Calculated properties

β-MgMoO4 in C2/m, +1.5% uniaxial strain along [100]
functional: HSE06+BSE
lowest direct exciton binding energy: 2.332 eV
energy of the first bright exciton: 4.317 eV
589 nm refractive index with excitonic contributions included: 1.920
observed: unstrained MgMoO4 (C2/m): refractive index 1.82 (powder, at 589 nm, least principal value, grain immersion in white light)

SrCr2As2 in I4/mmm, neutral Cr-on-As antisite, 25-atom cell, from the pure elements
functional: GGA-PBEsol
remark: not the ground state; doubtful
energy of formation: 2.7 eV

Ag3 Ba1 Ga1 in I4mm
functional: optB88-vdW
remark: doubtful: it includes the strain energy of another functional's geometry
formation enthalpy: -0.3 eV atom⁻¹

Hf1 Pd1 Rh1 Zn1 in I-4m2
functional: r²SCAN
stiffness matrix element C11: 233 GPa
stiffness matrix element C12: 155 GPa
stiffness matrix element C13: 156 GPa
stiffness matrix element C33: 253 GPa
stiffness matrix element C44: 89.3 GPa
stiffness matrix element C66: 117 GPa

monoclinic ZrO₂ in P2₁/c, calcium substitutional on zirconium neighboring a carbon substitutional on oxygen
functional: HSE
(−1/−2) thermodynamic transition level above the valence band edge: 3.63 eV
(−1/−2) thermodynamic transition level below the conduction band edge: 1.57 eV
(−2/−4) thermodynamic transition level above the valence band edge: 3.72 eV
(−2/−4) thermodynamic transition level below the conduction band edge: 1.49 eV

Br8 Pb2 Rb1 U1 in P2/m
functional: r2SCAN+U
opposite-spin valence band edge below the VBM: 1.90 eV
E_CBM(opposite spin) − E_CBM: 0.03 eV

Al2 Se4 Zn1 in P-42m
functional: r²SCAN
NN Al–Se separation: 2.41 Å
NN Zn–Se separation: 2.46 Å

Bi1 Cd1 K2 Sb1 Sr1 in Pmc2₁
functional: r2SCAN+rVV10
formation enthalpy: -0.7 eV atom⁻¹

Mn6Ga29 in P-1
functional: r²SCAN
stiffness matrix element C45: 1.6 GPa
stiffness matrix element C46: 6.7 GPa
stiffness matrix element C56: 2.2 GPa

Ba2 In1 Pt2 in Immm
functional: r²SCAN
Drude plasma frequency: 3.54 eV
Fermi velocity v_F (rms): 4.78 ×10⁵ m/s
ρ_0 × λ: 21.2 ×10⁻¹⁶ Ω m²
lowest Drude plasma frequency: 2.01 eV
maximum Drude plasma frequency: 4.49 eV
electrical resistivity times electron mean free path (ρ·λ) for transport along the best axis: 14.5 ×10⁻¹⁶ Ω m²

Au1 Sb1 Zr1 in Pnma
functional: PET-OMat-S (machine-learned potential)
atomic volume: 22 Å3/atom

Au6 Mg2 Sn1 in C2/m
functional: r²SCAN
mean Bader charge on magnesium atoms: 1.65 e
mean Bader charge on gold atoms: -0.63 e
mean Bader charge on tin atoms: 0.45 e

Sr2Pt5Si3 in Ibam
functional: r²SCAN
theoretical E_gap: 0.0 eV

Ag1 Al2 Ba1 Ge1 in I4mm
functional: vdW-DF-C09
N(E) within ~0.2 eV of E_F: 0.263 states/eV per atom

Au2 Mg6 Pt1 in P-62m
functional: r²SCAN
atomic volume: 19 Å3/atom

ordered Mg₀.₇₅Cd₀.₂₅Se in P-43m
functional: r2SCAN+rVV10
elastic shear modulus: 16.4 GPa
Young's modulus: 44.4 GPa
Poisson's coefficient ν: 0.36
D_calc: 3.91 g/cm3
bulk modulus under hydrostatic loading: 51.4 GPa
universal anisotropic index: 1.3

Ag2 Ge1 S3 in Cmc2₁, interstitial silver
functional: HSE
remark: further charges may be stable
(+1/−1) thermodynamic transition level above the valence band edge: 1.53 eV
(+1/−1) thermodynamic transition level below the conduction band edge: 0.10 eV

As2 Se2 Te1 in R3m
functional: r2SCAN+rVV10
∂E_g/∂p: -40.0 meV/GPa
theoretical bandgap volume deformation potential α_V: 1.35 eV
theoretical change in the smallest direct energy gap per unit volumetric strain: 4.28 eV
bulk modulus under hydrostatic loading: 33.8 GPa

Fe1 Mg1 Pd1 Rh1 in F-43m
functional: r²SCAN
ε_2^inter(3 eV): 17
ε_2^inter(5 eV): 5.8

Bi2 Na1 O6 Os1 in R3
functional: HSE
theoretical E_gap: 2.1 eV

Co1 Mn1 O6 Te1 in P4₂nm
functional: r2SCAN+U
ratio of bulk modulus to shear modulus: 2.00
longitudinal elastic wave velocity (v_l): 7.52 km/s
shear sound velocity: 4.12 km/s
mean sound velocity v_m: 4.59 km/s
Θ_D: 626 K
lower limit of lattice thermal conductivity: 1.8 W/(m·K)

B1 C1 Co2 Sc1 in Cmcm
functional: r²SCAN
D(E_F): 0.54 per eV per atom

Au1 Rh1 S2 in P6₃/mmc
functional: r2SCAN+rVV10
ΔE for the lowest-energy site swap of two unlike atoms: 4.00 eV

Ba2 O6 Sn1 Zr1 in P4/mmm
functional: r²SCAN
theoretical minimum vertical band gap: 3.381 eV
observed: BaZr0.5Sn0.5O3 (alloy, Pm-3m): band gap 4.2 eV (UV-vis diffuse reflectance at room temperature)

NbMo5 in Cmmm
functional: r²SCAN
Drude plasma frequency: 7.5 eV
root mean square electron velocity on the Fermi surface: 0.84 ×10⁶ m/s
total density of states at E_F (spin up + spin down): 0.49 per eV per atom
λ: 0.31
transport e-ph coupling strength (λ_tr): 0.31
phonon energy at 50% of the integrated transport EPC strength λ_tr: 25 meV

C4 Ca1 Mn4 in I4/m
functional: r²SCAN
elastic shear modulus: 79 GPa
Young's modulus: 200 GPa

Cu1 V3 in Cmmm, at 20 GPa
functional: GGA-PBEsol
remark: without LO-TO splitting
maximum zone-center phonon frequency (no LO-TO splitting): 334 cm⁻¹

As2 Fe1 O6 in C2/m
functional: HSE
theoretical min. direct gap: 2.48 eV

As1 In6 N4 P1 in P3m1
functional: PET-OMAD-S (machine-learned potential)
elastic stiffness c44: 30.10 GPa
Poisson's ratio (Hill): 0.346
Vickers hardness predicted by an empirical model: 4.809 GPa
longitudinal sound speed in the polycrystalline material: 4.641 km/s
v_t (polycrystal): 2.254 km/s
θ_D from elastic constants: 283.6 K

Ag1 F8 La1 Sr2 in I4/mmm
functional: r²SCAN
lowest ω_opt(Γ) (< 0 if imaginary): 76.83 cm⁻¹
ε_∞ (isotropic average): 2.372
zero-frequency electronic refractive index (directional average): 1.540
signed birefringence (n_ε − n_ω): -0.004

Sr3Ge2B6O16 in P-1
functional: r²SCAN
magnetic moment: 0.0 μB per atom

rhombohedral LaFeO₃
functional: LDA
magnetic moment: 0.5 μB per atom
observed: LaFeO3 (orthorhombic perovskite, Pnma): saturation moment per atom 0.0088 μB (single crystal, in a saturating field, weak ferromagnetic moment of canted antiferromagnet)